Simulation summary

r²SCAN+rVV10 predicts that a (101)-oriented surface of silver magnesium indium telluride AgMg₂InTe₄ (I4̄2m) (top layer a half-occupied layer of Ag, then Te, from the bulk band edges) has a surface electron affinity of 3.96 eV. r²SCAN+rVV10 shifted to the HSE06 gap predicts that ordered Mg₀.₅Hg₀.₅Se (Cm) has a refractive index at 589 nm (along b) of 2.67, a refractive index at 589 nm (at 33° from c) of 2.78 and a refractive index at 589 nm (at 56° from a) of 3.89. DFT-r2SCAN gives Ga₃AlBAs₅ (R3m) a formation energy of -0.29 eV per atom. DFT-r2SCAN gives LaCu₃In₂ intermetallic (Cmmm) a colour CIELAB (L*) of 80, a colour CIELAB (a*) of 1, a colour CIELAB (b*) of 7 and a colour CIELAB (C*) of 7. DFT-r2SCAN gives Ba3Te2O9 (P63/mmc) an electron mass (in the ab plane) of 0.51 m_e and an electron mass (along c) of 0.50 m_e. DFT-HSE06 gives the (111) surface of Ba2NiWO6 (Fm-3m) (ending in half a plane of Ni over BaO3, from the bulk band edges) a surface ionization energy of 5.51 eV. DFT-r2SCAN predicts that BaSr2Al9 (R-3m) has an absorption of a small sphere in water (400 to 700 nm) of 13 μm²/μm³ and an absorption of a small sphere in water (700 to 1350 nm) of 3.8 μm²/μm³. r²SCAN+rVV10 predicts that Bi2OS2 (Ibam) has a hole density of states mass of 1.0 m_e, an effective density of valence states at 300 K of 2.6e+19 per cm³ and a distance to the next valence band of 0.29 eV. DFT-r2SCAN predicts that YHf₂Pd₉ intermetallic (P4/mmm) has a unscreened plasma energy of free electrons of 3.50 eV, a least unscreened plasma energy over polarisations of 3.39 eV, a lowest plasmon of 9.74 eV, a sunlight absorbed by an opaque piece of 48 %, a daylight through a 10 nm film of 10 % and a width of hyperbolic range of 0.00 eV. DFT-r2SCAN gives YPt₂B₂C (I4/mmm) a field gradient Vzz (Y) of 1.05 ×10²¹ V/m², a field gradient's asymmetry (Y) of 0.00, a field gradient Vzz (B) of -1.82 ×10²¹ V/m², a field gradient's asymmetry (B) of 0.00, a quadrupole coupling size (B) of 1.79 MHz and a highest NQR line (B) of 0.895 MHz. DFT-r2SCAN gives the manganese phosphide Mn₃P₂ (C2/m) a states at the Fermi level per eV per atom of its element (Mn 3d) of 0.58 and a states at the Fermi level per eV per atom of its element (P 3p) of 0.15. PET-OMAD-S+D3(BJ) (machine-learned potential) predicts that a sheet of HgTeCl (P1̄) (3 layers) has a cleavage energy of 0.60 J/m². DFT-r2SCAN gives a (110)-oriented surface of indium sulfide In₅S₇ (C2/m) (3.6 Å film) a surface energy of 0.36 J/m². r²SCAN+rVV10 with HSE06 band edges predicts that the Ti_{Nb} defect in gold niobium telluride Au₃NbTe₄ (P4̄3m) (in the growth that favours it most) has a formation energy with Fermi level at valence band top (charge 0) of 0.72 eV and a formation energy with Fermi level at valence band top (charge -1) of 0.77 eV. r²SCAN+rVV10 gives the silver plutonium bromide Ag₃PuBr₇ (Cm) a volume of 31.1 Å³ per atom. r²SCAN+U gives the calcium tungsten oxide Ca₂W₃O₈ (Cm) a largest longitudinal e of 0.80 C/m², a largest longitudinal d of 6.3 pC/N, a largest shear d of 10.3 pC/N, a size of hydrostatic d of 0.8 pC/N, a largest longitudinal g of 56.5 mV m/N and a largest thickness coupling k2 of 2.6 %. r²SCAN+rVV10 predicts that the rubidium silver zirconium bromide RbAgZrBr₆ (P3̄1c) has an electrons per atom (filled shells, Rb 4p) of 6.0, a band centre from the valence band top (filled shells, Rb 4p) of -9.83 eV, an electrons per atom (filled shells, Ag 4d) of 9.9, a band centre from the valence band top (filled shells, Ag 4d) of -1.79 eV, an electrons per atom (filled shells, Zr 4d) of 2.4 and an electrons per atom (filled shells, Br 4p) of 5.4. DFT-r2SCAN gives Rh2AuBe3 (P4/mmm) a plasma frequency of 6.08 eV, a rms Fermi velocity of 9.15 ×10⁵ m/s, a resistivity times mean free path of 12.7 ×10⁻¹⁶ Ω m², a lowest plasma frequency of 4.87 eV, a highest plasma frequency of 6.60 eV and a resistivity times mean free path along best axis of 10.5 ×10⁻¹⁶ Ω m². DD-PBE0 gives Cs4AuBr3 (Cmmm) a calculated band gap of 5.14 eV. DFT-r2SCAN predicts that the silver zinc tin sulfide Ag₂ZnSnS₄ (I4̄2m) has a lowest optical phonon at the zone centre (negative if imaginary) of 44.23 cm⁻¹. DFT-HSE06 gives a (101)-oriented surface of chromium boride Cr₂B (I4/mcm) (8.1 Å film) (remark: doubtful: it includes the strain energy of another functional's geometry) a surface energy of 3.73 J/m². PET-OMat-S+D3(BJ) (machine-learned potential) gives MgCd2Hg2Te5 (R3m) (+2% biaxial strain in the (0001) plane) a lowest optical phonon at the zone centre (negative if imaginary) of 15.67 cm⁻¹. r²SCAN+rVV10 predicts that the cesium silver bismuth antimonide Cs₄Ag₂BiSb (Amm2) has a calculated least direct gap with spin-orbit coupling of 1.35 eV. DFT-r2SCAN predicts that RuPd2In3 (P4/mmm) has an electrons per atom (filled shells, Ru 4d) of 7.6, a band centre from the Fermi level (filled shells, Ru 4d) of -1.77 eV, an electrons per atom (filled shells, Pd 4d) of 9.4, a band centre from the Fermi level (filled shells, Pd 4d) of -3.32 eV, an electrons per atom (filled shells, In 5s) of 1.0 and a band centre from the Fermi level (filled shells, In 5s) of -6.76 eV. DFT-r2SCAN gives Zr₅FeSn₃ intermetallic (P6₃/mcm) a site moments (Fe) of 2.40 μB and a site moments (Sn) of 0.05 μB. DFT-r2SCAN predicts that the manganese scandium selenide MnSc₂Se₄ (Fd3̄m) has a Curie Weiss temperature of -34 K. Measurements on it find a Curie-Weiss temperature of -18.4 K (by magnetic susceptibility, on a polycrystal). DFT-r2SCAN gives Sc₆SeO₁₂ (R3̄) a density of 4.32 g/cm³, an energy above competing phases of 2 meV/atom and a cohesive energy of 6.40 eV/atom. DFT-HSE06 gives ordered In₀.₅Ga₀.₅P₀.₂₅Sb₀.₂₅As₀.₅ (Pm) a calculated band gap of 0.53 eV. DFT-r2SCAN predicts that CaPr₂B₁₀O₁₉ (C2) (remark: 4f levels left out) has an energy above hull of 0.0 meV/atom and a density of 3.73 g/cm³. DFT-r2SCAN gives Gd₃Sn₇ intermetallic (Cmmm) a resistivity times mean free path along worst axis of 46.6 ×10⁻¹⁶ Ω m². BEEF-vdW gives the niobium tin sulfide NbSn₃S₈ (P3̄m1) a density of states within about 0.4 eV of the Fermi level of 0.304 states/eV per atom. HSE06+BSE predicts that GeF₄ (I4̄3m) (at 3 GPa) has a binding energy of the lowest direct exciton of 2.827 eV, an energy of the lowest bright exciton of 5.880 eV, an onset of strong absorption (10 per μm) of 5.662 eV, a reflectance at 589 nm of 3.797 % and a refractive index at 589 nm of 1.484.